Simulation summary

When K2AcLaO4 (space group P2/m) is calculated with MACE-MPA-0 (machine-learned potential), the lowest optical-branch frequency at the BZ center (negative for an imaginary mode) is 64.51 1/cm.
When Zr5Si2Te2 (space group Cmce, No. 64) is calculated with r2SCAN meta-GGA, the mean atoms-in-molecules (AIM) basin volume for Zr is 16.1 Å³, the mean atoms-in-molecules (AIM) basin volume for Si is 22.2 Å³ and the mean atoms-in-molecules (AIM) basin volume for Te is 32.1 Å³.
We ran TPSS on Ba2YTaO6 (space group P4/mmm) and found that its calculated smallest valence-to-conduction band gap at the same k-point is 0.762 eV. Measurements on Ba2YTaO6 (Fm-3m) find a band gap of 4.6 eV (powder, diffuse reflectance).
We ran r2SCAN meta-GGA on Ba2AgCu (space group P4/mmm, No. 123) and found that its near-Fermi-level density of states (DOS, window half-width ≈ 0.2 eV) is 0.934 states/eV per atom, its isotropically averaged Drude plasma energy is 4.631 eV, its ab-plane unscreened plasma frequency is 4.792 eV, its bare c-axis plasma frequency ω_p,c is 4.292 eV, its (ρλ)_avg over directions is 12.75 10⁻¹⁶ Ω m² and its ρ_0λ within the basal plane is 11.87 10⁻¹⁶ Ω m².
When Bi6WO12 (space group R-3, No. 148) is calculated with r2SCAN meta-GGA, the mass density is 9.19 g/cm^3, the formation energy ΔE_cp relative to the most competing phases is 13 meV per atom and the atomisation energy per atom is 4.47 eV/atom.
When C5H9NO2PbS (space group P2_1, No. 4) is calculated with r²SCAN+rVV10, the shear modulus G is 10.4 GPa, the modulus of elasticity is 26.7 GPa, the lateral contraction ratio ν is 0.28, the mass density is 3.20 g/cm^3, the bulk modulus −V(∂P/∂V) is 20.5 GPa and the Ranganathan–Ostoja-Starzewski anisotropy index is 0.55.
We ran r2SCAN meta-GGA on YFeNi4 (space group Cmmm, No. 65) and found that its formation energy is -0.28 eV/atom.
We ran r2SCAN meta-GGA on V3SnN (space group Cmcm) and found that its bulk resistivity times mean free path along the axis where the product is largest is 124 ×10⁻¹⁶ Ω m².
When Nb3Cd (space group P4/nmm, No. 129) is calculated with r2SCAN meta-GGA, the atomic volume is 18.8 Å^3/atom.
We ran HSE06 + spin-orbit coupling on the MgTe0.625S0.375/ZnTe0.6875Se0.3125 heterojunction (substrate: GaSb(001)) and found that its barrier height for electrons going from MgTe0.625S0.375 to ZnTe0.6875Se0.3125 is -0.438 eV, its barrier height for holes going from MgTe0.625S0.375 to ZnTe0.6875Se0.3125 is -0.632 eV, its calculated band gap E_g of MgTe0.625S0.375 is 2.769 eV and its calculated band gap E_g of ZnTe0.6875Se0.3125 is 1.699 eV.
We ran r²SCAN+rVV10 on SeS (space group C2) and found that its bulk modulus is 11 GPa.
We ran r²SCAN+rVV10 on Cs2Rb2ZnBi2 (space group R-3m, No. 166) (at 300 K) and found that its lattice heat conductivity is 0.46 W/m-K, its k_L (no isotope scattering) is 0.46 W/m-K, its phonon thermal conductivity κ_ph in grains of size 100 nm is 0.39 W/m-K, its thermal diffusivity due to phonons is 0.57 mm²/s, its volumetric heat capacity at constant volume is 0.80 MJ/(m³ K) and its anharmonic phonon line width in % of frequency (heat-capacity-weighted average) is 4.9.
We ran HSE06+BSE on RbK2H2F (space group I4/mmm, No. 139) (+1.5% biaxial strain in the (001) plane) and found that its electron–hole binding energy of the lowest direct excitonic state is 1.278 eV, its photon energy of the first optically allowed exciton resonance is 3.647 eV and its n(589 nm) with excitonic effects is 1.821.
When SrCaCuO3 (space group C2/m, No. 12) is calculated with r²SCAN+U, the net spin moment is 0.00 μB per atom.
We ran r²SCAN+U on InWO4 (space group Cmmm, No. 65) (at 300 K) and found that its lattice heat conductivity is 27 W/m-K, its k_L (no isotope scattering) is 28 W/m-K, its phonon thermal conductivity κ_ph in grains of size 100 nm is 16 W/m-K, its thermal diffusivity due to phonons is 11 mm²/s, its volumetric heat capacity at constant volume is 2.59 MJ/(m³ K) and its anharmonic phonon line width in % of frequency (heat-capacity-weighted average) is 1.2.
When CrAu6Zn (space group P4/mmm) is calculated with r2SCAN meta-GGA, the mean atoms-in-molecules (AIM) charge on Cr is 1.00 e, the mean atoms-in-molecules (AIM) charge on Au is -0.28 e and the mean atoms-in-molecules (AIM) charge on Zn is 0.69 e.